MoNbSeTe3 (space group P3m1) was studied in rVV10, where its energy of formation equals -0.38 eV/atom. CsRbAuP (space group P21/m) was studied in r2SCAN+rVV10, where its energy of formation equals -0.57 eV/atom. Within r²SCAN, MgCd2Se3 (space group Cmc21) is found to have an energy of formation of -1.00 eV/atom. Within r²SCAN, ordered Ba0.5Sr0.5YAlTiO6 (space group Cm) is found to have an energy of formation of -3.47 eV/atom. SiB2C4SOClF27 (space group P1) was studied in r2SCAN+D4, where its energy of formation equals -2.31 eV/atom. Ca2Pt4Sn3Sb (space group P-4m2) was studied in r²SCAN, where its energy of formation equals -0.77 eV/atom. Within optB88-vdW, Cu4Fe3Ni (space group P-4m2) (remark: doubtful: it includes the strain energy of another functional's geometry) is found to have an energy of formation of 0.13 eV/atom. Rb2LaAcSe4 (space group P2/m) was studied in r2SCAN+rVV10, where its energy of formation equals -2.09 eV/atom. Within MACE-MPA-0 (machine-learned potential), AgIn3P2Se2 (space group P-4m2) is found to have an energy of formation of -0.32 eV/atom. Within mBEEF, CsCaInBr6 (space group P312) (remark: doubtful: it includes the strain energy of another functional's geometry) is found to have an energy of formation of -1.75 eV/atom. Within r2SCAN+U, BiFeCr2O8 (space group C2/m) is found to have an energy of formation of -1.62 eV/atom. Ag3CuSi2Te6 (space group P1) was studied in r2SCAN+rVV10, where its energy of formation equals -0.07 eV/atom. Within RPA@r2SCAN, TiPd2Zn (space group I4/mmm) is found to have an energy of formation of -0.66 eV/atom. NaPt3O4 (space group Pm-3n) was studied in r²SCAN, where its energy of formation equals -0.91 eV/atom. Within r2SCAN+U, CaNiF4 (space group I4/mcm) is found to have an energy of formation of -3.20 eV/atom. Mg7Ge9O24 (space group R3) was studied in r²SCAN, where its energy of formation equals -2.19 eV/atom. ZrV2C2 (space group Immm) was studied in r2SCAN-L, where its energy of formation equals -0.73 eV/atom. In4GeS4 (space group Pa-3) was studied in r²SCAN, where its energy of formation equals -0.64 eV/atom. Within r2SCAN+rVV10, CsEuPSe4 (space group P21/m) is found to have an energy of formation of -1.20 eV/atom. YNiPuO6 (space group P-31c) was studied in r2SCAN+U, where its energy of formation equals -2.62 eV/atom. Within GGA-PBEsol, Fe6AlSi (space group R-3m) is found to have an energy of formation of -0.30 eV/atom. Within PET-OMat-S+D3(BJ) (machine-learned potential), CaBiTe2Br (space group C2/m) is found to have an energy of formation of -1.05 eV/atom. ordered Al0.5Ga0.5Te (space group Cm) was studied in rVV10, where its energy of formation equals -0.37 eV/atom. Within HSE, BaPt2In2 (space group I4/mmm) is found to have an energy of formation of -0.78 eV/atom. Ba2BiNbO6 (space group C2/m) was studied in MACE-MPA-0 (machine-learned potential), where its energy of formation equals -2.59 eV/atom. Within r²SCAN, K2PuO3 (space group C2/m) is found to have an energy of formation of -2.56 eV/atom. CsLiSnF6 (space group P312) was studied in SevenNet-0 (machine-learned potential), where its energy of formation equals -2.73 eV/atom. Within r²SCAN, NpHO (space group R-3m) is found to have an energy of formation of -2.21 eV/atom. Experiment gives Zr2Ni (I4/mcm) a formation enthalpy of -112 kJ/mol (powder, calorimetry). C16 Zr2Ni (space group I4/mcm) was studied in HSE06+D3, where its energy of formation equals -0.30 eV/atom. Within r2SCAN+rVV10, ordered Sr0.75Ca0.25TiO3 (space group C2) is found to have an energy of formation of -3.51 eV/atom. Within r2SCAN+rVV10, K6Si2OS6 (space group P21/c) is found to have an energy of formation of -1.56 eV/atom. Within optB86b-vdW, Cd2Pb2ZnSe5 (space group R3m) (remark: doubtful: it includes the strain energy of another functional's geometry) is found to have an energy of formation of -0.45 eV/atom.